DFT results

In the lab, C10H14MnN4O8 (P-1) shows a volume of 9.62 Å³/atom (100 K, diffraction). Calculations on C₁₀H₁₄MnN₄O₈ (P-1, #2) with r2SCAN+rVV10 yield a volume of 9.1 Å³ per atom.